| Compound | Space group | Case | lab value | Theory | Remark | Result |
|---|---|---|---|---|---|---|
| Cs1 Hg2 I6 Na1 | R-3 | - | - | r2SCAN+rVV10 | - | electrons per atom (filled shells, Cs 5p) 6.0; band centre from the valence band top (filled shells, Cs 5p) -7.46 eV; electrons per atom (filled shells, Hg 5d) 10; band centre from the valence band top (filled shells, Hg 5d) -6.05 eV; electrons per atom (filled shells, I 5p) 5.5; band centre from the valence band top (filled shells, I 5p) -1.13 eV |
| CuPt-ordered InGaP$_{2}$ | - | - | - | r2SCAN+rVV10 | - | bulk modulus 78 GPa |
| iron(II) oxide | C2/c | - | FeO (Fm-3m): ordered moment 4.03 μB (for Fe, for the composition Fe₀.₉₉O, at 8 K, by neutron diffraction, on a powder) | r2SCAN+U | - | largest spin moment within a sphere 3.39 μB |
| Ba1 Cu1 Ge3 Sr1 | Fmmm | - | - | DFT-r2SCAN | - | reflectance (450 nm) 40 %; reflectance (550 nm) 44 %; reflectance (633 nm) 43 %; reflectance (650 nm) 43 % |
| Cu2CdSnTe4 | I-42m | Sn on Cu's site, in the growth that favours it most | - | r2SCAN+rVV10 with HSE06 band edges | further charges may be stable | formation energy with Fermi level at valence band top (charge +3) 1.17 eV; formation energy with Fermi level at valence band top (charge +2) 1.09 eV; formation energy with Fermi level at valence band top (charge +1) 1.12 eV; formation energy with Fermi level at valence band top (charge 0) 1.81 eV |
| Au1 Ga4 Ni5 | P4/mmm | - | - | DFT-r2SCAN | - | states at the Fermi level 0.45 per eV per atom |
| Co3 Nb1 Ti4 | Pmmm | - | - | DFT-r2SCAN | - | resistivity times mean free path along worst axis 13.9 ×10⁻¹⁶ Ω m²; spin polarisation of current 11 % |
| Br4 Cl3 Cs3 Sr2 | Imm2 | - | - | r2SCAN+rVV10 shifted to the HSE06 gap | - | refractive index at 589 nm (along a) 1.65; refractive index at 589 nm (along b) 1.66; refractive index at 589 nm (along c) 1.66 |